Calculated properties

formula; space group; case; observed; functional; remark; atomic volume [Å^3/atom]
VNiGe (vanadium nickel germanide); P6̄m2; -; -; GGA-PBEsol; -; 13
Bi2NiO5; P-1; -; -; r2SCAN+U+rVV10; -; 12
Hf-Al compound Hf₂Al; P6̄2m; -; -; LDA; -; 19
Co₆Al₅Si (cobalt aluminum silicide); Cmmm; -; -; r²SCAN; doubtful; 11
pyrite-type manganese ditelluride; -; -; volume 27.89 Å³/atom (diffraction); GGA-PBEsol; -; 22
YSiO; R3̄m; -; -; MS1; -; 17
Y-Cd-Ga compound YCdGa; P6₃mc; under 4 GPa pressure; -; PET-OMat-S (machine-learned potential); -; 22
Au-Ag-In compound Au₄AgIn; C2/m; -0.8% [001] uniaxial strain; -; GGA-PBEsol; -; 18
C₁₄H₁₂N₂S₄; P1̄; -; -; SCAN+rVV10; -; 11
GaAlPSb; Pmm2; biaxially strained by +1% in the (010) plane; -; MS0; -; 25
BaTiRhP₂ (barium titanium rhodium phosphide); I4̄m2; -; -; r²SCAN; -; 21
Ga₃AlNAs₃; Pmm2; -; -; rev-vdW-DF2; -; 20